Ni4Sn3Sb9 [Cm] by r²SCAN → ΔHf -0.13 eV/atom
YMg₂Cr₃S₈ [R3̄m] by r²SCAN → 11 component of the elastic stiffness tensor in Voigt notation 126 GPa, 12 component of the elastic stiffness tensor in Voigt notation 52.1 GPa, 13 component of the elastic stiffness tensor in Voigt notation 51.2 GPa, 33 component of the elastic stiffness tensor in Voigt notation 138 GPa, 44 component of the elastic stiffness tensor in Voigt notation 25.3 GPa, 14 component of the elastic stiffness tensor in Voigt notation 9.6 GPa
Nb₂VRu₅ [Pbam] by r²SCAN → bulk modulus B 269 GPa
TeSe₂ [P2] by r2SCAN+rVV10 → mean atoms-in-molecules (AIM) charge on Te 0.22 e, mean atoms-in-molecules (AIM) charge on Se -0.11 e
Sc₃Pd₂ [P4/mbm] by r²SCAN → mean atoms-in-molecules (AIM) charge on Sc 1.37 e, mean atoms-in-molecules (AIM) charge on Pd -2.06 e
(101) NdPd₂Si₂ surface [I4/mmm], top layer Pd, then Si and, on the other side, top layer Nd, then Pd by r²SCAN → average surface energy of the two slab faces 1.60 J m⁻², mean surface stress (fxx + fyy)/2 (tension positive) 1.0 N/m
V3Sb(PO4)4 [Pm] by r2SCAN+U → electric field gradient (EFG) Vzz at antimony nuclei -10.6 ×10²¹ V/m², Sb-site field-gradient asymmetry parameter 0.53, abs(CQ) for Sb 139 MHz, frequency of the uppermost Sb NQR line 39.6 MHz
BeO [Fdd2] by r²SCAN → mean atomic volume 7.8 Å³ per atom [measured: BeO (P63mc): volume = 6.90 Å³/atom (diffraction)]